First-principles data

[r2SCAN+rVV10] C24H26N2O2Si2 [P-1]: electrons per atom (filled shells, N 2p) = 3.6, band centre from the valence band top (filled shells, N 2p) = -3.85 eV, electrons per atom (filled shells, H 1s) = 0.6, band centre from the valence band top (filled shells, H 1s) = -4.91 eV, electrons per atom (filled shells, Si 3p) = 1.6, band centre from the valence band top (filled shells, Si 3p) = -3.64 eV
[r2SCAN+rVV10] SbI [C2/m]: density = 5.36 g/cm³, energy above competing phases = 29 meV/atom, cohesive energy = 2.31 eV/atom
[r2SCAN+U ΔSCF, scaled to measurement] Li2LuSiN3 [C2/m, no. 12]: estimated energy of Ce³⁺'s lowest 4f-5d absorption = 2.16 eV
[r2SCAN+rVV10] Ca5TeSe4 [I4/m], at 600 K: lattice thermal conductivity within one 100 nm grain (a) = 2.6 W/(m K), lattice thermal conductivity within one 100 nm grain (b) = 2.6 W/(m K), lattice thermal conductivity within one 100 nm grain (c) = 3.1 W/(m K)
[r2SCAN+rVV10] RbNaAu2Se2 [Amm2]: electrons per atom (filled shells, Rb 4p) = 6.0, band centre from the valence band top (filled shells, Rb 4p) = -10.78 eV, electrons per atom (filled shells, Au 5d) = 9.6, band centre from the valence band top (filled shells, Au 5d) = -3.41 eV, electrons per atom (filled shells, Se 4p) = 4.9, band centre from the valence band top (filled shells, Se 4p) = -2.38 eV
[DFT (r2SCAN)] TaV2WMo5 [Cmc2_1, no. 36]: formation energy = -0.09 eV per atom
[DFT (r2SCAN)] LiSiB [F-43m, no. 216]: formation energy = -0.18 eV per atom
[DFT (r2SCAN)] inverse spinel magnesium orthostannate [Imma, no. 74]: isochoric specific heat at 298 K = 0.558 J/(g K)
[DFT (r2SCAN)] YHfIr2 (110) surface [P4/mmm, no. 123], 4.5-Å-thick slab: mean distance to the nearest neighbour = 2.708 Å, distance between the film's outermost nuclei = 2.515 Å, shortest distance between two atoms = 2.615 Å
[DFT (r2SCAN)] Na2Mg2RuH8 [Pbam, no. 55]: volume = 10.4 Å³ per atom
[DFT (r2SCAN)] Ca2PdGe [Amm2, no. 38]: field gradient Vzz (Pd) = -15.4 ×10²¹ V/m², field gradient's asymmetry (Pd) = 0.02, quadrupole coupling size (Pd) = 245 MHz, highest NQR line (Pd) = 73.6 MHz, field gradient Vzz (Ge) = 2.76 ×10²¹ V/m², field gradient's asymmetry (Ge) = 0.14
[a fit to the RPA's screening (on r2SCAN's bands)] Rb2MgZn2Si2H10 [P-1]: inverse range of the screening = 1.11 Å⁻¹
[r2SCAN+U] PrFeGe2O7 [P2_1/c, no. 14] (remark: 4f levels left out): energy above hull = 0.0 meV/atom, density = 5.37 g/cm³, net moment without 4f moments = 0.00 μB per formula unit
[r2SCAN+rVV10] K6H2Cl3F [C2/m]: volume = 25.4 Å³ per atom
[DFT (r2SCAN)] strontium titanium oxide (SrTiO3) [Imma, no. 74]: electrons per atom (filled shells, Ti 3d) = 2.0, band centre from the valence band top (filled shells, Ti 3d) = -3.35 eV, electrons per atom (filled shells, O 2p) = 5.1, band centre from the valence band top (filled shells, O 2p) = -2.26 eV
[r2SCAN+rVV10] SrCaMgAs2 [Cmc2_1, no. 36], at T = 300 K: lattice thermal conductivity within one 100 nm grain (a) = 2.6 W/(m K), lattice thermal conductivity within one 100 nm grain (b) = 1.6 W/(m K), lattice thermal conductivity within one 100 nm grain (c) = 2.0 W/(m K)
[DFT (r2SCAN)] ordered In0.2Al0.8As0.8Sb0.2 [I-4m2, no. 119], (001)-plane biaxial strain: +2.4%: hole mass (harmonic mean over directions) = 0.216 m_e, energy relative to the unstrained cell = 8.862 meV/atom, mean in-plane stress, positive in tension = 2.300 GPa
[DFT (r2SCAN)] calcium metatantalate (CaTa2O6) [P-31m, no. 162]: volume = 13.3 Å³ per atom; vs observed: CaTa2O6 (Pnma): volume 12.41 Å³/atom (diffraction)
[hybrid DFT (HSE06)] K2Hg3Sn2S8 [Aea2, no. 41], r2SCAN+rVV10 optimized structure: calculated band gap = 2.16 eV; vs observed: band gap 2.4 eV (α, orthorhombic)
[DFT (r2SCAN)] BiFeSe [Pbca, no. 61]: rms displacement along one axis at 0 K (Bi) = 0.035 Å, rms displacement along one axis at 0 K (Fe) = 0.047 Å, rms displacement along one axis at 0 K (Se) = 0.043 Å
[r2SCAN+rVV10] Ba3YMnS6 [R-3c, no. 167]: band centre from the Fermi level (filled shells, S 3p) = -2.53 eV
[r2SCAN shifted to the HSE06 gap + spin-orbit coupling] Ba3Bi2Se6 [C2/m, no. 12]: calculated onset above band gap = 0.40 eV, onset of direct absorption at 10 per μm = 2.07 eV, direct absorption at 589 nm = 11 per μm, efficiency of an ideal solar cell 0.5 μm thick by direct absorption = 21.2 %
[DFT (LDA)] Pt5Ga [Cmmm, no. 65] (remark: doubtful: it includes the strain energy of another functional's geometry): formation energy = -0.27 eV per atom
[DFT (PBEsol)] TiTaCu2 [Fm-3m] (remark: without LO-TO splitting): highest zone-center phonon = 237 cm⁻¹